formula  space group  case  theory  volume [Å³ per atom]  measured
Ni3AuIn2  P6/mmm  (0001)-plane biaxial strain: -0.8%  r2SCAN  16.5  -
Ti5In11  P4mm  -  r2SCAN  20.5  -
Co2Sb3Te  Pm  -  r2SCAN  20.5  -
Ba2ZnH6  P-3m1  (0001)-plane biaxial strain: +2.4%  PBEsol+D3(BJ)  12.6  -
HgSiS  Pmn21  -  PBEsol  20.5  -
Tl3BiS3  P21/m  -  r2SCAN+rVV10  28.7  -
marcasite-type osmium diphosphide  -  -  r2SCAN  14.8  volume = 14.64 Å³/atom (diffraction)
Ho4NiGa12  Im-3m  -  r2SCAN  17.9  -
reidite (ZrSiO4)  I41/a  at 12 GPa  rigid-ion Morse (force field)  9.5  ZrSiO4 (I41/a) at ambient pressure: volume = 10.09 Å³/atom (diffraction)
B1 hafnium carbide  -  ε_[110] = +1.5%, uniaxial  rVV10  12.9  -
rutile VO2  P42/mnm  at 2.5 GPa  r2SCAN  9.6  VO2 (P42/mnm) at ambient pressure: volume = 9.77 Å³/atom (diffraction)
InAl3P3Sb  Pmm2  -  r2SCAN  23.8  -